r²SCAN run on Ti-Ru-Pd compound Ti2RuPd (P4/mmm, tetragonal) finished: bare Drude plasma energy = 5.19 eV, minimum unscreened plasma energy over polarizations = 5.12 eV, lowest plasmon excitation energy = 10.94 eV, solar absorptance of an opaque sample = 44 %, light transmittance τv of a 10 nm layer = 21 %, energy width ΔE of the hyperbolic window = 0.00 eV
GGA-PBEsol run on YScGe2 (Amm2) finished: lowest Γ-point phonon frequency excluding acoustic modes (imaginary reported as negative) = 112.0 cm-1
HSE run on BaTi2O5 (BT2) (Cmce, orthorhombic) finished: calculated bandgap = 4.4 eV; vs lab value: BaTi2O5 (C2): optical gap = 3.4 eV (roughly, at an unstated temperature, from the optical absorption edge, on a single crystal)
r²SCAN run on copper vanadium selenide (CuV2Se4) (Fd-3m, cubic) finished: magnetic polarization J = 0.26 T, spin polarization at the Fermi level = 80 %
r²SCAN run on Zn-In compound ZnIn3 (Pnma, orthorhombic) finished: mean atoms-in-molecules (AIM) basin volume for Zn = 18.8 Å3, mean atoms-in-molecules (AIM) basin volume for In = 25.2 Å3
r²SCAN run on Ca2GeO4 (dicalcium germanate) (Pbam, orthorhombic) finished: average electron effective mass = 0.41 m₀
r²SCAN shifted to the HSE06 gap run on Rb-Na-Zn-Sn compound RbNa3Zn2Sn2 (Pm, monoclinic) finished: refractive index at 589 nm at 25° to the c axis = 4.45, refractive index at 589 nm for light polarized at 11° to a = 3.58, RI at 589 nm (along b) = 4.19
HSE06+D3 run on bismuth copper nickel oxide (BiCuNi2O6) (Cmmm, orthorhombic) finished: E_form = -0.9 eV atom⁻¹
r²SCAN with HSE06 band edges run on BiTaO4 (Pnna), Bi on Ta's site, in the growth that favours it most (remark: further charges may be stable) finished: defect formation energy at mid-gap = 1.20 eV
r²SCAN+rVV10 with HSE06 band edges run on orthorhombic BiSbSe3, H_i, in the growth that favours it most finished: defect formation energy ΔHD,q (q = +1, EF = EV) = 0.28 eV, defect formation energy ΔHD,q (q = -1, EF = EV) = 2.42 eV
DFT-LDA run on eta-AuSn4 (Ccce), (010) surface, 17.6 Å film (remark: doubtful: it includes the strain energy of another functional's geometry) finished: surface energy σ = 0.5 J m-2
r²SCAN run on SrTaO2N (strontium tantalum oxynitride) (Cc, monoclinic) finished: spontaneous polarization Ps = 37.5 μC/cm2, ferroelectric switching barrier (upper bound) = 11.3 meV/atom, upper bound to the double-well depth of the polar distortion = 11.3 meV/atom, intrinsic coercive field Ec (upper bound) = 5.7 MV/cm, E_nonpolar − E_polar = 11.3 meV/atom
r²SCAN run on lanthanum cesium selenide (LaCsSe2) (R-3m, rhombohedral) (remark: without LO-TO splitting) finished: highest-frequency Γ mode without LO–TO splitting = 162 cm-1
r²SCAN run on Ag-Zn-Al compound AgZn4Al (C2/c, monoclinic) finished: real permittivity ε′ at 633 nm = -18, imaginary relative permittivity (2nk) at 633 nm = 40
r²SCAN+rVV10 run on Fr5AgBi2 (R-3m) finished: energy above hull (E_hull) = 0.0 meV/atom, crystal density = 6.96 g/cc, formation energy with SOC = -0.438 eV atom⁻¹
PET-OMAD-S (machine-learned potential) run on Ga4AlBN6 (R3), at 2 GPa finished: lowest Γ-point phonon frequency excluding acoustic modes (imaginary reported as negative) = 157.7 cm-1
r²SCAN+U and HSE06 run on TbNi(SO4)(OH)3 (P212121, orthorhombic) (remark: signs depend on the cell's orientation) finished: piezoelectric charge coefficient d14 = -3.2 pC/N, piezoelectric charge coefficient d25 = -3.9 pC/N, piezoelectric charge coefficient d36 = -1.2 pC/N
r²SCAN run on palladium gallium sulfide (Pd3Ga2S2) (R-3m, rhombohedral) finished: position of the reflectivity dip = 420 nm, reflectance at the local minimum of the reflection spectrum = 34 %
r²SCAN run on La-Ni-Zn compound LaNiZn (P-62m, hexagonal) finished: average volume per atom = 20 A^3/atom
r²SCAN run on calcium copper zinc arsenide (Ca3Cu2Zn2As4) (P-3m1, trigonal), (01-13)-oriented surface, Zn termination above As finished: surface energy σ = 0.8 J m-2
r²SCAN+rVV10 run on bcc columbium finished: modulus of elasticity in shear (isotropic) = 25.8 GPa, polycrystalline Young's modulus E = 74.0 GPa, isotropic transverse contraction ratio = 0.431, C11 = 258 GPa, C12 = 140 GPa, C13 = 140 GPa; vs lab value: shear modulus = 38 GPa (annealed), Young's modulus = 103 GPa, Poisson's ratio = 0.397 (293 K, isotropic aggregate), C11 = 246.5 GPa (bcc, single crystal, 300 K), C12 = 134 GPa (single crystal, 298 K, adiabatic)
r²SCAN with HSE06 band edges run on CaZnOS (calcium zinc oxysulfide) (P63mc, hexagonal), F_S, in the growth that favours it most (remark: further charges may be stable) finished: defect formation energy at mid-gap = 1.59 eV
r²SCAN+rVV10 run on CsGdTeSe (P63mc) finished: mh* (ab plane) = 0.58 m₀
r²SCAN run on Y-Zr-Al compound YZr3Al8 (P3m1, trigonal) finished: average Bader charge of Y = 1.37 e, average Bader charge of Zr = 0.97 e, average Bader charge of Al = -0.54 e